Calculated properties

[r2SCAN meta-GGA] Ca2Hf3Ta2O13 in No. 2: magnetic moment = 0.00 Bohr magnetons per atom
[DFT (PBE)] WO3 in No. 63, biaxially strained by +2.4% in the (010) plane: a-axis lattice constant = 5.645 Å, unit-cell edge length b = 5.419 Å, c = 7.718 Å
[DFT (PBEsol)] Y2C in No. 166, ε_[0001] = -3%, uniaxial: electrical resistivity at 300 K = 58.3 μΩ·cm; vs observed: unstrained Y2C (R-3m): resistivity 446 μΩ cm (293 K)
[r2SCAN+U] NaFeO2 in No. 227, gap: own, wavelength: 589, thickness: 500: calculated absorption onset relative to the band gap = 0.22 eV, calculated Kane energy at the minimum direct band gap = 0.00 eV, index of refraction at 589 nm = 2.39, birefringence at 589 nm = 0.075
[r2SCAN+rVV10] Pb3SnSe3I2 in No. 156: E_form = -0.62 eV atom⁻¹
[DFT (PBE)] Fe5PtNi4 in No. 47: V/N = 11.9 Å^3/atom
[CHGNet 0.3.0 (machine-learned potential)] L12 PdCu3 in No. 221, (001) biaxial strain, ε = -0.8% (remark: without LO-TO splitting): highest phonon wavenumber at q = 0 (without LO–TO splitting) = 194 cm^-1
[PET-MAD-S 1.6 (machine-learned potential)] AuCuAl2 in No. 156: Hill-averaged shear modulus G_H = 34.38 GPa, Hill-averaged Young's modulus = 92.94 GPa, C11 = 127.4 GPa, C12 = 75.80 GPa, C13 = 90.68 GPa, C33 = 204.9 GPa
[linear response in PBEsol] AcPd in No. 63: electron-phonon coupling strength = 0.34
[r2SCAN meta-GGA] KRu2P2 in I4/mmm: V/N = 20.1 Å^3/atom
[r2SCAN meta-GGA] Sc3FeC4 in No. 71: maximum local magnetic moment = 2.26 μB, net magnetization = 0.06 T, magnitude of the spin polarisation P at the Fermi energy = 5 %, energy advantage of parallel spin alignment over the best alternative arrangement = -42 meV per magnetic atom
[PBEsol, Reuss's bound at 300 K] B33 TiNi in No. 63: bulk modulus in the Reuss approximation at 300 K calculated with the PBEsol functional = 156 GPa; vs observed: TiNi (phase not stated): bulk modulus 140 GPa
[r2SCAN meta-GGA] Cu2S in Fm-3m: density = 6.26 g cm⁻³, ΔE vs. competing phases = 97 meV per atom, cohesive energy = 3.71 eV atom⁻¹; vs observed: density 5.6 g/cm³ (β, cubic CaF2 type); Cu2S (phase not stated): cohesive energy 3.55 eV per atom (heats of formation)
[DFT (PBE)] YScGa2N4 in No. 99 (remark: doubtful): effective mass of electrons = 0.27 mₑ
[r2SCAN+rVV10] Tl4HfSe4 in C2/m: magnetic moment = 0.00 Bohr magnetons per atom
[r2SCAN+U] Fe2Mo2O9 in No. 71: maximum local magnetic moment = 3.70 μB, net magnetization = 0.00 T, energy advantage of parallel spin alignment over the best alternative arrangement = -174 meV per magnetic atom
[time-dependent LDA] LiHBrCl in No. 31: main EELS peak energy (TDDFT) = 19.1 eV
[r2SCAN meta-GGA] BeAuScS3 in No. 156: density = 4.93 g cm⁻³, ΔE vs. competing phases = 39 meV per atom, cohesive energy = 4.66 eV atom⁻¹
[PW91] TaRhAl2 in No. 123: E_form = -0.47 eV atom⁻¹
[DFT (PBEsol)] LaAcF6 in No. 11: Debye-averaged speed of sound = 2.62 km/s, highest acoustic velocity v_max over all propagation directions = 5.40 km/s, minimum sound velocity over all directions = 2.03 km/s, polycrystalline acoustic impedance = 30.6 MRayl, Cahill's glass limit of the phonon thermal conductivity at 300 K = 0.79 W m⁻¹ K⁻¹
[DFT (PBEsol)] Zr2RuN in No. 194: C33 = 385.9 GPa, C44 = 56.71 GPa, Voigt-Reuss-Hill Poisson ratio ν_VRH = 0.318, longitudinal wave speed c_L in a polycrystal = 6.170 km/s, v_t (polycrystal) = 3.189 km/s, Θ_D (elastic) = 433.2 K
[PBE+rVV10L] alpha-Mg, (10-10) biaxial strain, ε = +4.5%: lowest zone-center optical phonon frequency (negative if imaginary) = 98.88 cm^-1
[an optimally tuned hybrid with spin-orbit coupling] ordered Cd0.5Zn0.5Se in No. 160: calculated bandgap = 2.10 eV; vs observed: Cd0.5Zn0.5Se (alloy, F-43m): band gap 2.1 eV (experimental value quoted from Adachi's 2009 compilation)
[r2SCAN meta-GGA] Li2Mg5Ge3 in P3m1: E_form = -0.36 eV atom⁻¹
[PET-OMat-S (machine-learned potential)] WC-type NbN in No. 187: V/N = 11.1 Å^3/atom; vs observed: volume 10.44 Å³/atom (diffraction)
[DFT (PBE)] Li2Pt7Pd7 in No. 8: E_form = -0.22 eV atom⁻¹
[DFT (PBE)] L21 Ru2TiSn: shear modulus of elasticity = 108 GPa, Young's modulus = 277 GPa
[r2SCAN, from the Fermi surface] Ni2B in No. 140: average plasma frequency = 5.08 eV
[r2SCAN meta-GGA] B1 ZrN: average DOS within approximately ±0.2 eV of the Fermi level = 0.327 states/eV per atom, average Fermi velocity = 10.39 10⁵ m/s
[PET-OMAD-S (machine-learned potential)] CuAu-type In0.5Ga0.5P: incompressibility = 71 GPa
[r2SCAN, against HSE06's band edges] Rb2Si3B2O10 in No. 24, F substitutional on O: dopant donor level below the CBM = 0.96 eV, acceptor ionisation energy (E_A − E_V) = 5.77 eV, depth ΔE of the deepest defect level from the closer of E_c and E_v = 0.96 eV
[PET-MAD-S 1.6 (machine-learned potential)] Nb4Si2CN in No. 164: incompressibility = 209 GPa